First-principles data

Formula	Symmetry	System	lab value	Functional	Result
WNb2Al	P4/mmm	-	-	PET-OMAD-S (machine-learned potential)	lowest optical phonon at the zone centre (negative if imaginary) 154.5 cm⁻¹
Mg2Zn2S3Te	Amm2	-3.6% uniaxial strain along [010], other dimensions held	-	r²SCAN	lowest optical phonon at the zone centre (negative if imaginary) 47.44 cm⁻¹; mean electronic relative permittivity 5.087; long-wavelength refractive index (mean over directions) 2.255
Si5Se6	C2/m	-	-	MACE-MPA-0 (machine-learned potential)	lowest optical phonon at the zone centre (negative if imaginary) -40.49 cm⁻¹
Lu2Al2GaN5	R-3m	-	-	PBEsol	lowest optical phonon at the zone centre (negative if imaginary) 58.53 cm⁻¹; mean electronic relative permittivity 8.017; long-wavelength refractive index (mean over directions) 2.831; birefringence (extraordinary less ordinary index) -0.060
Ti4PtZn	Cmmm	on the lattice of Hf4PtZn	-	PBEsol	lowest optical phonon at the zone centre (negative if imaginary) -69.18 cm⁻¹
Li2HgGeS2Se2	C2	-	-	PBEsol	lowest optical phonon at the zone centre (negative if imaginary) 45.67 cm⁻¹
Mo3WO12	Cm	-2.4% biaxial strain in the (001) plane	-	PBEsol	lowest optical phonon at the zone centre (negative if imaginary) -108.0 cm⁻¹
MnFe2	Cmcm	-1.2% biaxial strain in the (100) plane	-	PET-OMat-S (machine-learned potential)	lowest optical phonon at the zone centre (negative if imaginary) 162.7 cm⁻¹
InGaAl2P4	P-42m	+2.4% uniaxial strain along [001]	-	PET-OMAD-S (machine-learned potential)	lowest optical phonon at the zone centre (negative if imaginary) 68.38 cm⁻¹
wurtzite cadmium(II) oxide	P6_3mc	+1.5% biaxial strain in the (10-10) plane	-	LDA	lowest optical phonon at the zone centre (negative if imaginary) 48.54 cm⁻¹
MgZr2Ti	P4/mmm	-	-	optB88-vdW	lowest optical phonon at the zone centre (negative if imaginary) 108.0 cm⁻¹
strontium orthosilicate	Fddd	-	Sr2SiO4 (P21/c): refractive index = 1.752 (at 656 nm, greatest principal value, dispersion immersion method)	PBEsol	lowest optical phonon at the zone centre (negative if imaginary) 67.40 cm⁻¹; mean electronic relative permittivity 3.131; long-wavelength refractive index (mean over directions) 1.769
Cd2Zn3Te5	I-4m2	+1.2% shear strain between [100] and [001]	-	HSE06	lowest optical phonon at the zone centre (negative if imaginary) 33.94 cm⁻¹
fluorite cerium dioxide	-	+1.5% biaxial strain in the (111) plane, other dimensions held	-	PET-OMat-S+D3(BJ) (machine-learned potential)	lowest optical phonon at the zone centre (negative if imaginary) 249.5 cm⁻¹
V3Cr	P4/mmm	-	-	PBEsol	lowest optical phonon at the zone centre (negative if imaginary) 152.2 cm⁻¹
Ti4InSiC2	P-6m2	-	-	PET-OMat-S (machine-learned potential)	lowest optical phonon at the zone centre (negative if imaginary) 75.35 cm⁻¹
FeCo2Ge4	C2/m	-	-	MACE-MPA-0 (machine-learned potential)	lowest optical phonon at the zone centre (negative if imaginary) 109.6 cm⁻¹
L12 PdCu3	Pm-3m	at 3 GPa	-	LDA	lowest optical phonon at the zone centre (negative if imaginary) 160.1 cm⁻¹
TaTiMo2Si4	Pm	-	-	PBEsol	lowest optical phonon at the zone centre (negative if imaginary) 114.3 cm⁻¹; electron-phonon coupling constant λ 0.453; electrons' mean free path at 300 K 3.397 nm
ZrCuGe	P4/nmm	-	-	PBEsol	lowest optical phonon at the zone centre (negative if imaginary) 102.6 cm⁻¹; resistivity from phonons at 300 K (in the basal plane) 13.24 μΩ cm; resistivity from phonons at 300 K (along c) 17.27 μΩ cm; electron-phonon coupling constant λ 0.246; electrons' mean free path at 300 K 10.89 nm
SrAu3Zn2	P6/mmm	-	-	PBEsol	lowest optical phonon at the zone centre (negative if imaginary) 46.86 cm⁻¹; resistivity from phonons at 300 K (in the basal plane) 19.74 μΩ cm; resistivity from phonons at 300 K (along c) 8.870 μΩ cm; electron-phonon coupling constant λ 0.534; electrons' mean free path at 300 K 7.934 nm
2H-VTe2	P63/mmc	-	-	LDA	lowest optical phonon at the zone centre (negative if imaginary) 26.78 cm⁻¹
Ta2TiRh9	P-3m1	-	-	PBEsol	lowest optical phonon at the zone centre (negative if imaginary) 103.5 cm⁻¹
AlB3P2Bi2	Cmm2	-	-	PET-OMat-S (machine-learned potential)	lowest optical phonon at the zone centre (negative if imaginary) -131.8 cm⁻¹
YHf2N3	P-3m1	-2% uniaxial strain along [0001]	-	HSE06	lowest optical phonon at the zone centre (negative if imaginary) 106.4 cm⁻¹
PtNiS4	C2/m	-	-	r2SCAN+D3(BJ)	lowest optical phonon at the zone centre (negative if imaginary) 133.3 cm⁻¹
Cu2ZnSiSSe3	Cm	+1.6% biaxial strain in the (001) plane, other dimensions held	-	PBE0	lowest optical phonon at the zone centre (negative if imaginary) 69.85 cm⁻¹
Al4BNPAs3	Cm	-	-	r²SCAN	lowest optical phonon at the zone centre (negative if imaginary) -616.8 cm⁻¹
Cd3ZnS3Te	P3m1	-	-	LDA	lowest optical phonon at the zone centre (negative if imaginary) 22.96 cm⁻¹
rutile iridium dioxide	-	-	-	PBEsol	lowest optical phonon at the zone centre (negative if imaginary) 177.2 cm⁻¹
Cs2RbRhF6	R-3	-	-	PBEsol	lowest optical phonon at the zone centre (negative if imaginary) 21.67 cm⁻¹; mean electronic relative permittivity 2.559; long-wavelength refractive index (mean over directions) 1.600; birefringence (extraordinary less ordinary index) 0.001
CaMgAu2In2	P-3m1	-	-	r²SCAN	lowest optical phonon at the zone centre (negative if imaginary) 42.53 cm⁻¹